r²SCAN predicts that Sr3Pd6Bi2Sb in P-3m1, no. 164 has a formation energy from the elements of -0.68 eV/atom.

r²SCAN shifted to the HSE06 gap+SOC gives RbLi2PbF5 in P4/mmm a n(0) of 1.62, an electronic dielectric constant of 2.63, a refractive index at 589 nm of 1.64, a long-wavelength Δn of 0.003, a birefringence at 589 nm of 0.000 and a νd of 40.

r²SCAN gives KPd2O3 in R-3m, no. 166 an average self-force constant of K of 48 N/m, an average self-force constant of Pd of 388 N/m and an average self-force constant of O of 211 N/m.

r²SCAN+rVV10 predicts that CsRbNiH6 in P3m1, no. 156 has a size of the Rb NMR quadrupolar coupling CQ of 18.3 MHz, a position of the highest-frequency peak in the rubidium NQR spectrum of 9.14 MHz, a principal EFG component Vzz at the Ni site of -0.82 ×10²¹ V/m², an EFG asymmetry (Ni) of 0.00, a size of the Ni NMR quadrupolar coupling CQ of 3.23 MHz and a position of the highest-frequency peak in the nickel NQR spectrum of 1.61 MHz.

HISS gives a Rb2HOBr(010) slab in P21/m, no. 11 (6.6 Å film) an E_vac − E_VBM of 6.03 eV.

BEEF-vdW gives LuWO4 in P2/c, no. 13 (at 10 GPa) a D(E) averaged from about 0.4 eV below to about 0.4 eV above EF of 0.479 states/eV per atom.

r²SCAN gives FeCoIn in I4mm, no. 107 a Poisson's ratio from the Hill-averaged bulk and shear moduli of 0.298, a polycrystalline P-wave velocity of 4.816 km/s, a polycrystalline transverse sound velocity of 2.584 km/s and a θD^el of 352.1 K.

PBEsol predicts that Cd8Cu in C2/m, no. 12 has a D(E) averaged from about 0.2 eV below to about 0.2 eV above EF of 0.276 states/eV per atom.

rVV10 gives Ge3Bi2Te6 in R3m, no. 160 (at 2 GPa) a calculated band gap of 0.00 eV. As measured, Ge3Bi2Te6 (R-3m) at ambient pressure has a band gap of 0.24 eV (0 K, intrinsic conductivity against temperature).

r²SCAN+U shifted to the HSE06 gap gives Na3Cr3TiO8 in R-3m, no. 166 a n(0) of 1.97, an electronic dielectric constant of 3.87, a refractive index at 589 nm of 2.01, a long-wavelength Δn of 0.195, a birefringence at 589 nm of 0.218 and a νd of 29.

r²SCAN+U predicts that BaMgVF6 in P-31c, no. 163 has a G of 22.2 GPa, a Young's modulus of 59.9 GPa, a ν of 0.35, a ρ of 3.86 g/cm^3, a K of 65.5 GPa and an A^U of 1.5.

r²SCAN+rVV10 gives La4AuSeS2 in P2/m, no. 10 an interband part of Im ε(ω) at a photon energy of 3 eV of 3.6 and an interband part of Im ε(ω) at a photon energy of 5 eV of 6.1.

r²SCAN+rVV10 predicts that Ba5Ru2O9I2 in R3m has a cell volume per atom of 22.0 Å3/atom.

r²SCAN predicts that Ta2Ni2Ga in Cmmm has an ε′(633 nm) of 3.4 and an ε″(633 nm) of 23.

r²SCAN with HSE06 band edges predicts that Va_{Ag} in silver tantalate in R-3c, no. 167 (in equilibrium with the phases into which the crystal would decompose) (remark: further charges may be stable) has a defect formation enthalpy with the Fermi energy at midgap of -0.06 eV.

r²SCAN+U predicts that KCuMg3V3O12 in C2/c, no. 15 has a ρ of 3.52 g/cm^3.

r²SCAN+U predicts that Ni2Sc2O5 in P-1 has a largest atomic magnetic moment of 1.67 μB, a magnetization of 0.00 T and an E(lowest non-FM order) − E(FM) of -76 meV per magnetic atom.

r²SCAN gives Cu5AlGe in P4/mmm, no. 123 a G of 43.1 GPa, a Young's modulus of 116 GPa, a ν of 0.35, a ρ of 7.47 g/cm^3, a K of 131 GPa and an A^U of 2.6.

r²SCAN+rVV10 predicts that Y3In3ZrSe8 in R-3m, no. 166 has a calculated band gap of 0.20 eV.

r²SCAN predicts that LiBaAgGeS4 in I-4, no. 82 (at 300 K) has a phonon thermal conductivity (κph) of 1.1 W m-1 K-1, a κL (isotopically pure) of 1.1 W m-1 K-1, a lattice thermal conductivity at a crystallite size of 100 nm of 0.81 W m-1 K-1, a phonon thermal diffusivity Dph of 0.68 mm²/s, a CV per unit volume of 1.63 MJ/(m³ K) and a mode-heat-capacity-weighted average anharmonic linewidth as a percentage of frequency of 4.9.

HSE06 predicts that Cl_{i} in non-crystalline Al50N50 (mean over sites) (remark: this method failed its lab check in oxides; a learned potential made the glass) has a (+/0) defect level above the top of the valence band of 1.13 eV, a (+/0) defect level below the bottom of the conduction band of 2.39 eV, a (0/−) defect level above the top of the valence band of 1.17 eV, a (0/−) defect level below the bottom of the conduction band of 2.34 eV, a (+/−) defect level above the top of the valence band of 1.15 eV and a (+/−) defect level below the bottom of the conduction band of 2.37 eV.

r²SCAN+rVV10 shifted to the HSE06 gap gives C18H18O4 in P-1, no. 2 a n(589 nm) at 36° from the a axis of 1.52, a principal index of refraction at λ = 589 nm with vibration direction 28° from c of 1.83 and a real part of the refractive index at 589 nm with the electric field 33° off the b axis of 2.18.

r²SCAN with HSE06 band edges predicts that Va_{O} in Ba6SrZr(BO3)6 in R-3, no. 148 (site 18f at 0.01 0.26 0.2, in the growth that favours it most) has a defect formation enthalpy with the Fermi energy at midgap of 0.45 eV.

r²SCAN+U predicts that the (010) surface of Ca2MnVO6 in P21/m (ending in Ca2O2 over 2 O and, on the other side, ending in 2 O over MnV) has a surface energy γ̄ (mean of top and bottom surfaces) of 1.11 J/m^2, a position of filled surface states above the valence band edge of 0.26 eV and an average isotropic surface stress (positive = tensile) of 1.2 N/m.